Shear modulus, by material and method

rock-salt ZrC
- calculated, r2SCAN: 172 GPa
- calculated, HSE06: 182 GPa
- calculated, PBE: 163.3 GPa
- calculated, LDA: 177 GPa
- calculated, PBEsol: 171 GPa
- lab: 170 GPa (cubic, 293 K, polycrystal average from single-crystal data)

fluorite CdF2 (Fm-3m)
- calculated, HSE06: 30.9 GPa
- calculated, PBEsol: 31.65 GPa
- calculated, PBE: 27.05 GPa
- calculated, PBE0: 31.5 GPa
- calculated, LDA: 35.92 GPa
- lab: 33.01 GPa (fluorite, 295 K, Hill average of single-crystal constants, ultrasonic pulse)
- lab: 33 GPa
- lab: 32.62 GPa (fluorite, 295 K, Hill average of single-crystal constants, ultrasonic pulse)

high quartz (SiO2)
- calculated, MACE-MPA-0 (machine-learned potential): 35.8 GPa
- calculated, BKS (force field): 23.9 GPa
- calculated, SevenNet-0 (machine-learned potential): 33.34 GPa
- calculated, CHGNet 0.3.0 (machine-learned potential): 33.01 GPa
- calculated, PBE: 29.62 GPa
- lab: 41.5 GPa (beta quartz)

SmS (Fm-3m)
- calculated, PBEsol: 44 GPa
- lab: 36.5 GPa (NaCl type, polycrystal)

rutile CoF2
- calculated, r²SCAN+rVV10: 34.8 GPa
- calculated, PBE0: 30.7 GPa
- calculated, PBEsol: 33.24 GPa
- calculated, HSE06: 30.8 GPa
- calculated, PBE: 32.89 GPa
- lab: 39.22 GPa (rutile, 298 K, Hill average from single-crystal elastic constants, resonance)
- lab: 37.71 GPa (rutile, 298 K, Hill average from single-crystal elastic constants, ultrasonic pulse)
- lab: 39.2 GPa (single crystal, Voigt-Reuss-Hill average of measured single-crystal constants)

Cr2GeC MAX phase
- calculated, HSE06+D3: 105 GPa
- calculated, r2SCAN: 82.6 GPa
- calculated, PBE: 87.6 GPa
- calculated, LDA: 95.6 GPa
- calculated, PBEsol: 91.3 GPa
- lab: 80 GPa (211 MAX phase)

MgSiO3 (Pnma)
- calculated, r2SCAN: 77 GPa
- calculated, PBE: 156 GPa
- lab: 184.2 GPa (perovskite, 298 K, Voigt-Reuss-Hill average)
- lab: 175 GPa (perovskite, 298 K)
- lab: 177 GPa (Brillouin scattering)
- lab: 185 GPa (perovskite, 298 K)

galena (PbS)
- calculated, LDA: 34.89 GPa
- calculated, PBE: 30.32 GPa
- calculated, PBEsol: 33.13 GPa
- calculated, HSE06: 32.87 GPa
- calculated, vdW-DF2: 27.1 GPa
- lab: 32.6 GPa (galena)

YBCO (Ba2YCu3O7)
- calculated, r²SCANh: 67 GPa
- calculated, PBE+D3: 59.2 GPa
- calculated, PBE: 53.9 GPa
- calculated, r2SCAN: 65 GPa
- calculated, r²SCAN+D3: 68.2 GPa
- lab: 63.09 GPa (powder, 0 K, ultrasonic pulse-echo)
- lab: 63.1 GPa (corrected for porosity, extrapolated to 0 K, by ultrasonic pulse-echo measurement, on a polycrystal)
- lab: 38.9 GPa (207 K, bulk YBCO with microcracks)
- lab: 38.5 GPa (291 K, bulk YBCO with microcracks)

rock-salt KCl
- calculated, optB86b-vdW: 10.5 GPa
- calculated, r2SCAN: 10.4 GPa
- calculated, PBE0: 9.74 GPa
- calculated, PBEsol+SOC: 10 GPa
- calculated, PBE: 9.26 GPa
- lab: 9.47 GPa (rock salt, single crystal, 297 K, Hill average of single-crystal elastic constants, resonance)
- lab: 10.2 GPa (polycrystal, 99% dense)
- lab: 10 GPa (cubic, 293 K, polycrystal average from single-crystal data)
- lab: 10.5 GPa (rocksalt)

211 MAX phase Cr2AlC
- calculated, r2SCAN: 134 GPa
- calculated, PBEsol: 147 GPa
- calculated, PBE: 132 GPa
- calculated, HSE06: 164.3 GPa
- calculated, LDA: 152 GPa
- lab: 105 GPa (polycrystal, ultrasonic speeds of sound)
- lab: 121 GPa (ceramic)
- lab: 116 GPa (sample of density 5.1 g/cm3)

2H-PbI2
- calculated, r²SCAN+rVV10: 7 GPa
- lab: 6.59 GPa (CdI2 type, 298 K, Hill average of single-crystal elastic constants, Brillouin scattering)